crystal  symmetry  system  expt.  theory  result
trigonal InSn2Te3  P-3m1  -  -  optB86b-vdW  E_f -0.28 eV/atom
monoclinic K2OSe2Ti  C2/m  -  -  r2SCAN+rVV10  electron m* at 13° relative to the a–b plane normal 4.1 mₑ; m_e* along b 17 mₑ; electron effective mass m_e* at 13° from a 28 mₑ
monoclinic CoInLa2O6  P21/c  300 K  -  r2SCAN+U  cutoff frequency for 50% of the phonon heat transport 52 1/cm; cutoff frequency for 90% of the phonon heat transport 183 1/cm
orthorhombic Au3Pd5  Cmmm  -  -  r2SCAN, intrinsic part, bands filled at 300 K  r2SCAN spin Hall conductivity with spin polarization parallel to the spin current 161 ħ/e S/cm; intrinsic spin Hall conductivity calculated with r²SCAN 635 ħ/e S/cm
monoclinic O2TeV  C2/m  -  -  r2SCAN+U+rVV10  plasma frequency ω_p 7.17 eV; Fermi velocity v_F (rms) 10.4 ×10⁵ m/s; ρ_0λ product 12.8 ×10⁻¹⁶ Ω m²; smallest intraband plasma frequency 0.28 eV; ħω_p (max) 9.37 eV; resistivity–mean free path product along the best axis 7.41 ×10⁻¹⁶ Ω m²
rhombohedral Cs12O3Te2  R-3m  -  -  r2SCAN+rVV10  layer exfoliation energy 11.9 meV Å⁻²
bixbyite In2O3  Ia-3  W on In's site, site 24d at 0.28 0 0.25  -  DD-RSH-CAM  charge-state transition level (+3/+2) referenced to the VBM 2.85 eV; charge-state transition level (+3/+2) under the CBM 0.85 eV
Co2N  Pnnm  -  volume 9.52 Å³/atom (diffraction)  LDA  volume per atom 8.6 Å^3/atom